We ran HSE06 hybrid DFT on B on the Al site in Al$_{7}$BN$_{8}$ (Cm, no. 8) (site 2a at 0.52 0 0.0) and found that its (2+/1+) double donor level above the valence band is 0.09 eV, its (2+/1+) double donor level below the conduction band is 4.97 eV, its (1+/0) donor level above the valence band is 0.86 eV and its (1+/0) donor level below the conduction band is 4.19 eV.
We ran r2SCAN meta-GGA on CaPd12 (P6/mmm) and found that its interband ε$_{2}$ at 3 eV is 12 and its interband ε$_{2}$ at 5 eV is 4.6.
When Mg$_{7}$Ge$_{2}$Bi$_{2}$ (P-4m2, no. 115) (temperature: 300) is calculated with Boltzmann equation in PET-MAD, on a structure that the potential relaxed and DFT didn't, the κ$_{C}$/(κ$_{P}$ + κ$_{C}$) at 300 K (phonon BTE, ML potential) is 20.01 %, the 4ph share of the total scattering rate of heat-carrying phonons at 300 K (phonon BTE with an ML potential) is 5.0 %, the κ-weighted median phonon MFP (MLIP, BTE, 300 K) is 60.1 nm, the lattice thermal conductivity along the a axis at 300 K from the Boltzmann transport equation with a machine learning interatomic potential is 1.60 W/m·K, the κ$_{L}$ along b at 300 K (BTE, MLIP) is 1.60 W/m·K and the κ$_{ph}$ ∥ c (300 K, BTE, ML potential) is 1.09 W/m·K.
We ran r2SCAN meta-GGA on Rh$_{5}$Ga$_{2}$Si (Pbam, no. 55) and found that its average volume per atom is 13.5 Å³ per atom.
We ran r²SCAN+rVV10 on K$_{2}$TiBr$_{4}$F$_{2}$ (C2/m, no. 12) and found that its electron effective mass m* is 3.50 m0.
We ran r²SCAN with spin–orbit coupling on K$_{3}$SbSe$_{4}$ (R3c, no. 161) and found that its intrinsic Seebeck coefficient along the a axis at 900 K is -295 uV/K and its intrinsic Seebeck coefficient along the c axis at 900 K is -217 uV/K.
We ran r2SCAN meta-GGA on 4H-SiC with an amorphous B$_{0.6}$Mg$_{0.4}$O$_{1.3}$ overlayer (remark: a learned potential made the glass) and found that its density ρ of the insulating film is 2.072 g/cc and its optical permittivity of the dielectric is 2.186.
We ran r2SCAN meta-GGA on HfOS (P2$_{1}$3, no. 198) and found that its electron polaron coupling constant α is 1.42, its polaron binding energy E$_{pol}$ (electron) is 82 meV, its conduction-band polaron mass is 1.3 m0, its valence-band Fröhlich constant is 1.37, its h⁺ polaron binding energy is 79 meV and its hole polaron effective mass is 1.6 m0.
We ran BLYP on the (010) Mg$_{3}$SeTe$_{2}$ surface (Cc, no. 9) (20.0 Å film) (remark: doubtful: it includes the strain energy of another functional's geometry) and found that its specific surface energy is 0.30 J m⁻².
We ran HSE06 hybrid DFT on N on O's site in monoclinic HfO2 (P21/c) and found that its metastable (1+/0) donor level above the valence band is 1.75 eV, its metastable (1+/0) donor level below the conduction band is 3.94 eV, its metastable (0/1−) acceptor level above the valence band is 1.58 eV and its metastable (0/1−) acceptor level below the conduction band is 4.11 eV.
When Hg$_{5}$O$_{2}$F$_{5}$ (C2/m, no. 12) is calculated with r²SCAN+rVV10, the total magnetic moment per atom is 0.00 μB per atom.
We ran r²SCAN with HSE06 band edges on a substitutional Y impurity at the Ca site in Ca$_{2}$Pt$_{3}$O$_{8}$ (R-3m, no. 166) (in equilibrium with the phases into which the crystal would decompose) (remark: further charges may be stable) and found that its formation energy at the VBM for charge state +1 is -0.40 eV and its formation energy at the VBM for charge state 0 is 1.56 eV.
When (SiO$_{2}$)$_{0.714}$(Al$_{2}$O$_{3}$)$_{0.099}$(TiO$_{2}$)$_{0.187}$ glass is calculated with r2SCAN meta-GGA (remark: a learned potential made the glass), the static relative permittivity is 5.759.
We ran r²SCAN+rVV10 on BaYS$_{2}$ (R-3m, no. 166) and found that its S-site V$_{zz}$ is -0.48 ×10²¹ V/m², its η of the EFG at S is 0.00, its S quadrupolar coupling constant C$_{Q}$ (absolute value) is 0.804 MHz and its highest ν$_{NQR}$(S) is 0.402 MHz.
We ran r2SCAN meta-GGA on Sr$_{6}$Ge$_{5}$N$_{2}$ (Pmmn, no. 59) and found that its N-site V$_{zz}$ is -2.40 ×10²¹ V/m², its η of the EFG at N is 0.70, its N quadrupolar coupling constant C$_{Q}$ (absolute value) is 1.18 MHz and its highest ν$_{NQR}$(N) is 1.10 MHz.
When ScRuSb$_{2}$ (P4/nmm, no. 129) is calculated with r2SCAN meta-GGA, the shear modulus μ is 42.4 GPa, the E is 110 GPa, the Poisson's ratio is 0.30, the theoretical density is 7.67 g/cc, the bulk modulus of elasticity is 90.2 GPa and the universal anisotropy index A^U is 0.49.
When Ru$_{3}$Cu$_{2}$ (R-3m, no. 166) is calculated with HSE06 hybrid DFT, the theoretical energy band gap is 0.00 eV.
We ran SevenNet-0 (machine-learned potential) on Ba$_{3}$PbSn$_{2}$O$_{9}$ (P-3m1, no. 164) and found that its single-crystal elastic constant C44 is 73.93 GPa, its isotropic Poisson ratio (VRH) is 0.253, its longitudinal sound velocity v$_{l}$ (polycrystalline) is 5.470 km/s, its S-wave velocity of the polycrystalline material is 3.145 km/s and its elastic Debye temperature θ$_{D}$ is 418.9 K.
We ran HSE06 with spin–orbit coupling on conduction electrons in Ba$_{2}$Mg$_{2}$Sb$_{3}$ (C2/m, no. 12) and found that its maximum S²σ/τ at 300 K is 7.6 ×10¹⁰ W/(m K² s), its maximum S²σ/τ at 600 K is 13 ×10¹⁰ W/(m K² s) and its maximum S²σ/τ at 900 K is 15 ×10¹⁰ W/(m K² s).
We ran r²SCAN+rVV10 on hexagonal CuScO$_{2}$(10-10) with a zircon-type NbBO$_{4}$(100) overlayer and found that its ideal work of separation is 1.41 J m⁻², its shortest nearest-neighbour distance across the interface is 1.82 Å and its interface dipole is 1.61 eV.
When Bi2WO6 (C2/m) is calculated with HSE06 hybrid DFT, the theoretical direct gap E$_{g}$^dir is 3.39 eV, the theoretical band gap in the presence of spin-orbit coupling is 3.04 eV and the theoretical direct band gap with SOC is 3.30 eV.
Experiment gives AgAuTe4 (P2/c) a volume of 27.76 Å³/atom (diffraction). When AgAuTe$_{4}$ (P2/c, no. 13) is calculated with r2SCAN meta-GGA, the average volume per atom is 29.4 Å³ per atom.
We ran r²SCAN+rVV10 on C$_{4}$H$_{4}$Mo$_{2}$N$_{2}$O$_{6}$ (Pbca, no. 61) and found that its energy above the convex hull is 180 meV atom⁻¹, its E$_{coh}$ is 5.30 eV atom⁻¹ and its theoretical density is 3.11 g/cc.
When a neutral O vacancy in Li$_{8}$TaNb$_{7}$O$_{24}$ (R3, no. 146) (site 9b at 0.02 0.17 0.22, O-rich) is calculated with r2SCAN meta-GGA, the formation energy of the unrelaxed defect is 6.61 eV and the ΔM$_{tot}$ is 0.0 μB.
We ran r2SCAN meta-GGA on La$_{2}$Au$_{7}$Al$_{12}$ (P-3, no. 147) and found that its reflectivity (450 nm) is 57 %, its reflectivity (550 nm) is 60 %, its reflectivity (633 nm) is 59 % and its reflectivity (650 nm) is 59 %.
We ran PBEsol+SOC on a substitutional Cu impurity at the Hf site in HfSiO$_{4}$ (I4$_{1}$/amd, no. 141) (1 in 8) and found that its net magnetic moment of the simulation cell (spin only) is 2.948 μB, its maximum atom-resolved spin moment is 0.911 μB and its largest single-atom μ$_{orb}$ (magnitude) is 0.104 μB.
When La$_{2}$MgPd$_{4}$P$_{3}$ (P-4m2, no. 115) is calculated with r2SCAN meta-GGA, the partial DOS of La 5d states at E$_{F}$ per eV and La atom is 0.71, the partial DOS of La 4f states at E$_{F}$ per eV and La atom is 0.087, the partial DOS of Pd 4d states at E$_{F}$ per eV and Pd atom is 0.26 and the partial DOS of P 3p states at E$_{F}$ per eV and P atom is 0.38.
When ZnNi9O10 (P-1) is calculated with r²SCAN+U, the E$_{form}$ is -1.27 eV atom⁻¹.
When LaZnGeBr (R-3m, no. 166) is calculated with r²SCAN+rVV10, the minimum zinc–germanium bond distance d$_{min}$ is 2.57 Å, the minimum lanthanum–germanium bond distance d$_{min}$ is 3.00 Å and the minimum lanthanum–bromine bond distance d$_{min}$ is 3.09 Å.
When TiGeSi (Cmcm) is calculated with r2SCAN meta-GGA, the theoretical density is 5.43 g/cc, the ΔE vs. competing phases is 56 meV atom⁻¹, the E$_{coh}$ is 4.89 eV atom⁻¹ and the DOS at the Fermi level is 0.23 per eV per atom.
We ran r2SCAN meta-GGA on Tm$_{2}$Ni$_{3}$Si$_{5}$ (Ibam, no. 72) and found that its elastic tensor component C$_{11}$ is 240 GPa, its elastic tensor component C$_{12}$ is 120 GPa, its elastic tensor component C$_{13}$ is 102 GPa, its elastic tensor component C$_{22}$ is 244 GPa, its elastic tensor component C$_{23}$ is 94.2 GPa and its elastic tensor component C$_{33}$ is 230 GPa.
When Ag$_{6}$SiF$_{12}$ (R-3, no. 148) is calculated with r2SCAN meta-GGA, the average Ag vibrational frequency ω$_{av}$ is 98 cm^-1, the average Si vibrational frequency ω$_{av}$ is 532 cm^-1 and the average F vibrational frequency ω$_{av}$ is 263 cm^-1.